Calculated properties

compound & symmetry & system & functional & remark & result & observed \\
\hline
AsSSi & P-1, #2 & - & r²SCAN+rVV10 & - & bulk modulus 24 GPa & - \\
K2AgAs & Cmcm & - & r²SCAN+rVV10 & - & mean phonon frequency (K) 107 cm-1; mean phonon frequency (Ag) 93 cm-1; mean phonon frequency (As) 130 cm-1 & - \\
C54 Si2Ti & - & - & r²SCAN+D4 & - & bulk modulus 154 GPa & bulk modulus 148.9 GPa (single crystal, Hill average of Nakamura's measured elastic constants) \\
Cd2Hg2MgSe5 & I-4m2, #119 & uniaxial strain ∥ [110]: -2.4% & HSE06 & - & lowest optical phonon at the zone centre (negative if imaginary) 22.22 cm⁻¹ & - \\
BaGaGe2Zn & I-4m2, #119 & - & r²SCAN & - & colour CIELAB (L*) 82; colour CIELAB (a*) -2; colour CIELAB (b*) 1; colour CIELAB (C*) 3 & - \\
BaIrSiSr & R3m, #160 & - & r²SCAN+rVV10 & - & formation energy -0.6 eV/atom & - \\
Cs2GaLi3O4 & Ibam, #72 & - & HSE06 & - & computed least direct gap 5.54 eV & - \\
PdCoO2(0001) (R-3m)/CaO(100) (Fm-3m) stack & - & - & r²SCAN+rVV10 with HSE06 band edges & this method failed a lab check: a barrier's change between two metals on one substrate & electron barrier 2.00 eV; hole barrier 3.31 eV & - \\